First-principles data

- LuBiCd2O6 (R-3): r²SCAN shifted to the HSE06 gap theoretical onset above band gap 0.23 eV, onset of direct absorption at 10 per μm 3.39 eV, direct absorption at 589 nm 0.00 per μm, efficiency of an ideal solar cell 0.5 μm thick by direct absorption 7.4 %
- BiAg8Ca3 (R3m, No. 160): r2SCAN field gradient Vzz (Bi) -2.37 ×10²¹ V/m², field gradient's asymmetry (Bi) 0.00, quadrupole coupling size (Bi) 24.2 MHz, highest NQR line (Bi) 4.03 MHz
- NaRh2O4 (Pnma): r2SCAN density 6.64 g/cm³, energy above competing phases -27 meV/atom, cohesive energy 4.53 eV/atom, states at Fermi level 0.16 per eV per atom
- filled skutterudite Fe4KSb12: r2SCAN bulk modulus 67 GPa [experimental value: bulk modulus = 77 GPa (filled skutterudite, 300 K, high-pressure synchrotron powder XRD)]
- As2SSe2 (R-3m, No. 166), +2.4% axial strain in the [11-20] direction: r²SCAN+D3(BJ) (remark: doubtful) hole mass (harmonic mean over directions) 0.392 m_e
- WV7 (R-3m, No. 166): r2SCAN formation energy 0.0 eV/atom
- Bi3In8Ba3 (Immm, No. 71): r²SCAN+rVV10 colour CIELAB (L*) 83, colour CIELAB (a*) 0.00, colour CIELAB (b*) 2, colour CIELAB (C*) 2
- Ba2NiB2O6 (C2/m, No. 12), 600 K: r²SCAN+U lattice thermal conductivity (a) 1.8 W/(m K), lattice thermal conductivity (b) 1.7 W/(m K), lattice thermal conductivity (c) 1.2 W/(m K)
- GaRhTh (P-62m, No. 189): r2SCAN vibrational free energy (50 K) 20 meV/atom, vibrational free energy (100 K) 14 meV/atom, vibrational free energy (200 K) -12 meV/atom, vibrational free energy (298 K) -49 meV/atom, vibrational free energy (600 K) -210 meV/atom, vibrational free energy (1000 K) -482 meV/atom
- ordered Sr0.5Ca0.5SnO3 (P4/mmm, No. 123): rigid-ion Morse (force field) volume 13 Å³/atom
- (110) ordered Mg0.75Hg0.25Se surface (P-43m, No. 215), outermost layer Mg2Se2, subsurface MgHgSe2, from the bulk band edges: HSE06 surface electron affinity 4.2 eV
- Fr4PoS (P4/mmm, No. 123): r²SCAN shifted to the HSE06 gap + spin-orbit coupling refractive index at 589 nm (across c) 2.28, refractive index at 589 nm (along c) 2.39